First-principles data

CdSnSbP [Cc, monoclinic], at 300 K; r2SCAN+rVV10; lattice thermal conductivity within one 100 nm grain (a) 2.7 W/(m K); lattice thermal conductivity within one 100 nm grain (b) 2.6 W/(m K); lattice thermal conductivity within one 100 nm grain (c) 2.5 W/(m K)
rhombohedral lanthanum aluminate [R-3c, rhombohedral], Sr–Sr complex (Sr_La–Sr_La); HSE06 hybrid DFT (remark: the host may rearrange around Sr_La–Sr_La(+1)); net spin moment (charge +1) 1 μB
a-BaO-B2O3-SiO2 (31.3 mol% SiO2 and 20.5 mol% B2O3, balance BaO); r2SCAN+rVV10 (remark: a learned potential made the glass); electronic dielectric constant 2.73; static dielectric constant 9.49
Ca2RhP [Amm2, orthorhombic]; r2SCAN meta-GGA; wavelength (dip in reflectance) 460 nm; reflectance (dip in reflectance) 39 %
AgScW2O8 [C2/c, monoclinic]; r2SCAN meta-GGA; hole mass (at 4° from a) 3.1 m_e; hole mass (at 4° from the normal to the ab plane) 5.4 m_e; hole mass (along b) 11 m_e
CdBeO2 [Pna21, orthorhombic]; r2SCAN meta-GGA; shear modulus 62.1 GPa; Young's modulus 164 GPa; Poisson ratio 0.32; density 6.07 g/cm³; hydrostatic bulk modulus 153 GPa; universal anisotropy index 0.35
RbNa2H3 [Immm, orthorhombic], +0.75% uniaxial strain along [001]; HSE06 hybrid DFT; longest distance from Na to its first shell of neighbours 2.384 Å; mean transverse strain -0.155 %
Sr5P8 [C2/m, monoclinic]; r2SCAN+rVV10; energy above hull 5 meV/atom; cohesive energy 4.00 eV/atom; density 3.42 g/cm³
Cu7Ag [Fm-3m, cubic], at 600 K; r2SCAN meta-GGA; median free path (heat carriers) 2.6 nm; median speed (heat carriers) 2.3 km/s; median lifetime (heat carriers) 1.1 ps
MgPdGa [P21/c, monoclinic]; DFT (PBEsol); volume 17.0 Å³ per atom
leiteite zinc metaarsenite; r2SCAN+rVV10; volume 14.1 Å³ per atom [observed: volume 14.33 Å³/atom (diffraction)]
Mg8Au2Ga3 [Cmmm, orthorhombic]; r2SCAN meta-GGA; interband ε2 (0.5 eV) 114; interband ε2 (0.75 eV) 97; interband ε2 (1 eV) 60; interband ε2 (1.25 eV) 37; interband ε2 (1.5 eV) 29; interband ε2 (2 eV) 15
Cs3Cr2Cl9 [P63/mmc, hexagonal]; r2SCAN+U+rVV10 shifted to the HSE06 gap; refractive index at long wavelengths 1.79; electronic permittivity 3.19; refractive index at 589 nm 1.82; birefringence at long wavelengths 0.018; birefringence at 589 nm 0.022; Abbe number 29
double perovskite Sr2SmSbO6, antisite Sm on the Sr sublattice (Sm_Sr), in the growth that favours it most; r2SCAN with HSE06 band edges; formation energy with Fermi level at valence band top (charge +1) -2.65 eV; formation energy with Fermi level at valence band top (charge -1) 6.70 eV
Pt3HgIn2 [P4/mmm, tetragonal]; r2SCAN meta-GGA; volume 17.8 Å³ per atom
Y2WO6 (yttrium oxytungstate) [P212121, orthorhombic]; r2SCAN + SOC; r2SCAN gap with the coupling 3.68 eV